LuMgNiAl3 (Cmcm, orthorhombic) by r2SCAN → atomic volume 17 Å^3/atom
Ti2AlC MAX phase by PBE → atomic volume 14 Å^3/atom
ErCd2Ga (Cmcm, orthorhombic) by r2SCAN → atomic volume 22 Å^3/atom
ordered Ga0.5Al0.5P0.5Sb0.5 (Pmm2, orthorhombic), uniaxial strain ∥ [010]: -2.4% by PET-OMat-S (machine-learned potential) → atomic volume 25 Å^3/atom
Pt (Fm-3m, cubic) by PW91 → atomic volume 16 Å^3/atom; vs lab value: volume = 15.09 Å³/atom (diffraction)
zinc-blende BP (F-43m) by PBE → atomic volume 12 Å^3/atom; vs lab value: volume = 11.68 Å³/atom (diffraction)
LaFeO3 (Pm-3m, cubic), at 6 gigapascals by PET-OMat-S (machine-learned potential) → atomic volume 12 Å^3/atom; vs lab value: LaFeO3 (Pnma) at ambient pressure: volume = 12.10 Å³/atom (50 K, diffraction)
MgAg2In (Fm-3m, cubic) by PET-OMAD-S (machine-learned potential) → atomic volume 18 Å^3/atom
Li2BaGe (Pmmn) by PBE → atomic volume 25 Å^3/atom
ZrTiSb (I4/mmm, tetragonal) by PBE → atomic volume 21 Å^3/atom
CdCl2-type CdBr2 (R-3m) by HSE06+D3 → atomic volume 28 Å^3/atom
CaAuH (P6_3/mmc, hexagonal) by r2SCAN → atomic volume 19 Å^3/atom
HfZr2CN2 (P3m1, trigonal) by r2SCAN → atomic volume 12 Å^3/atom
K2PtAs2 (Cmcm, orthorhombic), spin polarization neglected by PBE → atomic volume 29 Å^3/atom
SrAuGe (P-6m2, hexagonal) by PBE → atomic volume 25 Å^3/atom
RhSb3 (Im-3) by r2SCAN → atomic volume 25 Å^3/atom; vs lab value: volume = 24.59 Å³/atom (diffraction)
C15 TaV2, (001) in-plane biaxial strain of +2% by PET-OMAD-S (machine-learned potential) → atomic volume 15 Å^3/atom; vs lab value: unstrained TaV2 (Fd-3m): volume = 15.29 Å³/atom (diffraction)
AgSeS (Pmn2_1, orthorhombic) by PBEsol → atomic volume 21 Å^3/atom
K2VMo5S6 (Pm) by PBE → atomic volume 22 Å^3/atom
Li3Au (Fm-3m, cubic), uniaxial strain ∥ [001]: +3% by r2SCAN → atomic volume 15 Å^3/atom; vs lab value: unstrained Li3Au (Fm-3m): volume = 15.64 Å³/atom (diffraction)
MoGeSi (I4mm, tetragonal) by PBEsol → atomic volume 14 Å^3/atom
I-Cu2MoS4 by r2SCAN+D4 → atomic volume 21 Å^3/atom
NdRe6Si2 (I4/mmm, tetragonal) by PBEsol → atomic volume 16 Å^3/atom
half-Heusler ScPdSb by optB88-vdW → atomic volume 22 Å^3/atom